Calculated properties

tetragonal NO₂H₄F₅ (I4̄) / r2SCAN+rVV10, harmonic / r2SCAN zero-point vibrational energy 144.6 meV per atom / S_vib(298 K, r2SCAN) 258 J/(mol K)
cubic osmium telluride OsTe₂ (Pa3̄) / GGA-PBEsol / softest optical mode frequency at q = 0 (negative if unstable) 97.67 cm⁻¹ / isotropically averaged linear thermal expansion coefficient (TEC) at 300 K 6.189 ppm/°C / thermodynamic Grüneisen parameter γ_th at 300 K 1.524 / heat capacity at 300 K under constant pressure 71.88 J/(mol K) / entropy at 298.15 K 100.35 J/(mol K)
cubic intermetallic DyTl (Pm3̄m) / PBEsol, quasi-harmonic to first order, at constant pressure, with the electrons' part, if any / isobaric heat capacity C_p at 300 K (PBEsol) 51.8 J/(mol K)
orthorhombic scandium germanide ScGe (Cmcm), element: Ge / PBEsol, harmonic / ratio of upper to lower edge frequency of the lowest phonon band gap (PBEsol, 1 if no gap) 1 / PBEsol zero-point energy 35.1 meV per atom / harmonic lattice entropy at 298 K from PBEsol phonons 59.2 J/(mol K) / average Ge vibrational frequency (PBEsol) 166 cm⁻¹ / PBEsol ⟨F⟩ of Ge 131 N/m / one-dimensional root mean square displacement of germanium atoms at 0 K (PBEsol) 0.040 Å
face-centered cubic Pd / GGA-PBEsol / isotropically averaged linear thermal expansion coefficient (TEC) at 300 K 10.27 ppm/°C / thermodynamic Grüneisen parameter γ_th at 300 K 2.233 / heat capacity at 300 K under constant pressure 25.59 J/(mol K) / entropy at 298.15 K 35.71 J/(mol K) [measured: linear thermal expansion coefficient = 12 10⁻⁶/K (273 to 573 K), Grüneisen parameter = 2.23 (fcc, 298 K, from expansion, compressibility and heat capacity), heat capacity = 25.9 J/(mol K) (273 to 373 K), standard entropy = 9.06 cal/(mol K) (fcc)]
tetragonal intermetallic PdAuAl₄ (I4₁/amd) / PBEsol, harmonic, at constant volume / constant-volume heat capacity at 298 K (PBEsol, harmonic approximation) 136.8 J/(mol K)
monoclinic niobium phosphide NbP₄ (C2/c) / a learned potential, quasi-harmonic to first order, at constant pressure, on a structure that the potential relaxed and DFT didn't / constant-pressure heat capacity at 300 K from a machine-learning potential 104.0 J/(mol K)
rhombohedral Al₃SrBa₂Si₃H₃ (R3) / PET-OMAD-S (machine-learned potential) / isotropically averaged linear thermal expansion coefficient (TEC) at 300 K 14.50 ppm/°C / thermodynamic Grüneisen parameter γ_th at 300 K 1.315 / heat capacity at 300 K under constant pressure 225.1 J/(mol K) / entropy at 298.15 K 285.0 J/(mol K)
tetragonal LiBO₂ (I4̄2d) / r2SCAN, harmonic / r2SCAN ratio of the top to the bottom of the first phonon gap (1 if gapless) 1 / r2SCAN zero-point vibrational energy 114.0 meV per atom / S_vib(298 K, r2SCAN) 34.8 J/(mol K) [measured: LiBO2 (P21/c): standard entropy = 51.5 J/(mol K) (298.15 K)]
defect chalcopyrite Ga₂CdS₄ (I4̄), under 1.5 GPa / GGA-PBEsol / softest optical mode frequency at q = 0 (negative if unstable) 82.58 cm⁻¹ / isotropically averaged linear thermal expansion coefficient (TEC) at 300 K 7.193 ppm/°C / thermodynamic Grüneisen parameter γ_th at 300 K 0.592 / heat capacity at 300 K under constant pressure 157.01 J/(mol K) / entropy at 298.15 K 210.42 J/(mol K) [measured: Ga2CdS4 (I-4) at ambient pressure: heat capacity = 162 J/(mol K) (300 K), standard entropy = 226.1 J/(mol K) (298 K, heat capacity integration)]
tetragonal intermetallic PaAl₄ (I4/mmm) / r2SCAN, harmonic, at constant volume / lattice specific heat at 298 K in the harmonic approximation (r2SCAN) 111.0 J/(mol K)
rock-salt PdH / a learned potential, harmonic, at constant volume, on a structure that the potential relaxed and DFT didn't / harmonic heat capacity at 298 K by a learned potential 43.6 J/(mol K)
tetragonal praseodymium nickel arsenide PrNi₂As₂ (I4/mmm) / a learned potential, quasi-harmonic to first order, at constant pressure, on a structure that the potential relaxed and DFT didn't / constant-pressure heat capacity at 300 K from a machine-learning potential 121.0 J/(mol K)
tetragonal lithium gallium hydride LiGaH₄ (I4₁/a) / PBEsol, harmonic / ratio of upper to lower edge frequency of the lowest phonon band gap (PBEsol, 1 if no gap) 1.12 / PBEsol zero-point energy 134.2 meV per atom / harmonic lattice entropy at 298 K from PBEsol phonons 88.8 J/(mol K)
RhAs (Pnma) / PBEsol, quasi-harmonic to first order, at constant pressure / isobaric heat capacity C_p at 300 K (PBEsol) 48.8 J/(mol K)
NaCl-type KH / LDA (remark: doubtful) / isotropically averaged linear thermal expansion coefficient (TEC) at 300 K 27.53 ppm/°C / thermodynamic Grüneisen parameter γ_th at 300 K 1.010 / heat capacity at 300 K under constant pressure 37.16 J/(mol K) / entropy at 298.15 K 47.52 J/(mol K) [measured: linear thermal expansion coefficient = 36 10⁻⁶/K (295 K, quoted from Handbook of Physical Quantities), heat capacity = 37.91 J/(mol K)]
hexagonal barium strontium gold antimonide BaSrAu₂Sb₂ (P6̄m2) / PET-MAD, harmonic, at constant volume, on a structure that the potential relaxed and DFT didn't / harmonic heat capacity at 298 K by a learned potential 147.0 J/(mol K)
trigonal magnesium beryllium nitride MgBe₂N₂ (P3̄m1) / r2SCAN, harmonic / r2SCAN ratio of the top to the bottom of the first phonon gap (1 if gapless) 1 / r2SCAN zero-point vibrational energy 104.6 meV per atom / S_vib(298 K, r2SCAN) 42.5 J/(mol K)
cubic tantalum niobium ruthenium antimonide TaNb₃Ru₄Sb₄ (P4̄3m) / PET-OMAD-S (machine-learned potential) / isotropically averaged linear thermal expansion coefficient (TEC) at 300 K 6.246 ppm/°C / thermodynamic Grüneisen parameter γ_th at 300 K 1.565 / heat capacity at 300 K under constant pressure 284.4 J/(mol K) / entropy at 298.15 K 387.4 J/(mol K)
cubic intermetallic Pd₃Pb (Pm3̄m) / GGA-PBEsol / softest optical mode frequency at q = 0 (negative if unstable) 97.02 cm⁻¹ / isotropically averaged linear thermal expansion coefficient (TEC) at 300 K 12.90 ppm/°C / thermodynamic Grüneisen parameter γ_th at 300 K 2.539 / heat capacity at 300 K under constant pressure 100.28 J/(mol K) / entropy at 298.15 K 162.60 J/(mol K)
tetragonal intermetallic ScCu₂ (I4/mmm) / GGA-PBEsol / softest optical mode frequency at q = 0 (negative if unstable) 164.0 cm⁻¹ / isotropically averaged linear thermal expansion coefficient (TEC) at 300 K 13.50 ppm/°C / basal-plane linear expansion coefficient α_⊥ at 300 K 14.57 ppm/°C / c-axis coefficient of thermal expansion (CTE) at 300 K 11.37 ppm/°C / thermodynamic Grüneisen parameter γ_th at 300 K 1.710 / heat capacity at 300 K under constant pressure 72.87 J/(mol K)
orthorhombic magnesium vanadium nitride Mg₂VN₃ (Cmc2₁) / PBEsol, harmonic / ratio of upper to lower edge frequency of the lowest phonon band gap (PBEsol, 1 if no gap) 1.03 / PBEsol zero-point energy 79.1 meV per atom / harmonic lattice entropy at 298 K from PBEsol phonons 91.2 J/(mol K) / constant-volume heat capacity at 298 K (PBEsol, harmonic approximation) 105.0 J/(mol K)
RbFe2Te3 (Cmcm) / PET-OMat, harmonic, on a structure that the potential relaxed and DFT didn't / upper edge divided by lower edge of the lowest-frequency gap in the phonon spectrum computed with a machine-learning force field (1 without a gap) 1.13 / vibrational zero-point energy calculated with a machine learning force field 20.7 meV per atom / MLIP vibrational entropy S_vib at 298 K 286.2 J/(mol K)
cubic Pb₇GeS₈ (P2₁3) / a learned potential, harmonic, on a structure that the potential relaxed and DFT didn't / upper edge divided by lower edge of the lowest-frequency gap in the phonon spectrum computed with a machine-learning force field (1 without a gap) 1.2 / vibrational zero-point energy calculated with a machine learning force field 25.4 meV per atom / MLIP vibrational entropy S_vib at 298 K 670 J/(mol K)